Computed values

Task: estimate the PBE+D3 result for Cd2HgSeTe2 (space group I-4m2).
Answer: V/N 33.1 Å³/atom

Q: What does r²SCAN give for Cu2 Li2 O3 (space group Immm)?
A: The V/N is 10.8 Å³/atom.

Q: What does r²SCAN give for C15 NaPt2 (space group Fd-3m)?
A: The V/N is 17.6 Å³/atom.
Experiment gives NaPt2 (Fd-3m) a volume of 17.45 Å³/atom (diffraction).

Q: What does PET-OMAD-S (machine-learned potential) give for Cl7 F1 Sr4 (space group P-43m)?
A: The V/N is 26.1 Å³/atom.

Task: estimate the r²SCAN result for Co1 Cs1 Fe1 O4 (space group P63).
Answer: V/N 18.1 Å³/atom

Task: estimate the PET-OMAD-S (machine-learned potential) result for Al2 Ir1 (space group P4/mmm).
Answer: V/N 16.9 Å³/atom

Task: estimate the r²SCAN result for Au3In (space group Pm-3m).
Answer: V/N 18.4 Å³/atom
When Au3In (Pmmn) is measured, the volume is 17.98 Å³/atom (diffraction).

Q: What does GGA-PBEsol give for Zr3Zn (space group P4/mmm)?
A: The V/N is 20.2 Å³/atom.

Q: What does r2SCAN+rVV10 give for boehmite (AlO(OH)) (space group Cmc21)?
A: The V/N is 7.9 Å³/atom.
In the lab, AlO(OH) (Cmc21) shows a volume of 8.16 Å³/atom (diffraction).

Q: What does GGA-PBEsol give for F2 Ti1 (space group Fm-3m)?
A: The V/N is 11.0 Å³/atom.
Experiment gives it a volume of 11.42 Å³/atom (diffraction).

Task: estimate the r²SCAN result for Cu1 Mn1 Zn1 (space group I4mm).
Answer: V/N 13.3 Å³/atom

Q: What does r²SCAN give for Al1 Be2 N4 V1 (space group Pc)?
A: The V/N is 9.1 Å³/atom.

Task: estimate the r2SCAN+rVV10 result for Tl2I3Br (space group Cmcm).
Answer: V/N 41.3 Å³/atom

Q: What does vdW-DF3-opt2 give for TlTaS3 (space group Pnma)?
A: The V/N is 22.9 Å³/atom.
When TlTaS3 (Pnma) is measured, the volume is 22.97 Å³/atom (diffraction).

Q: What does r²SCAN give for SiGe (space group P-6m2) (+2.4% biaxial strain in the (0001) plane)?
A: The V/N is 22.2 Å³/atom.

Task: estimate the r2SCAN+D4 result for Cl9 Sb1 Te1 (space group P63).
Answer: V/N 29.2 Å³/atom

Q: What does r²SCAN give for Dy1 Hg2 Pm1 (space group Fm-3m)?
A: The V/N is 26.2 Å³/atom.

Q: What does rigid-ion Morse (force field) give for Ge1 Mg1 O3 (space group R32)?
A: The V/N is 9.8 Å³/atom.
Measurements on Ge1 Mg1 O3 (C2/c) find a volume of 10.88 Å³/atom (293 K, diffraction).

Task: estimate the HSE result for As4 Ba2 In2 Mg1 (space group C222).
Answer: V/N 28.2 Å³/atom

Task: estimate the r²SCAN result for SrIrSi (space group P213).
Answer: V/N 22.7 Å³/atom

Q: What does optB88-vdW give for α-Ta (at 4.5 gigapascals)?
A: The V/N is 17.8 Å³/atom.
Measurements on Ta (Im-3m) at ambient pressure find a volume of 18.06 Å³/atom (diffraction).

Task: estimate the PET-OMAD-S (machine-learned potential) result for As1 Ba1 Mg2 Sb1 (space group C2/m).
Answer: V/N 29.0 Å³/atom

Task: estimate the r²SCAN result for FeVO3 (space group R3c).
Answer: V/N 9.9 Å³/atom

Q: What does DFT-LDA give for Mo1 S6 W2 (space group P3m1) (+1.5% (0001) biaxial strain)?
A: The V/N is 17.3 Å³/atom.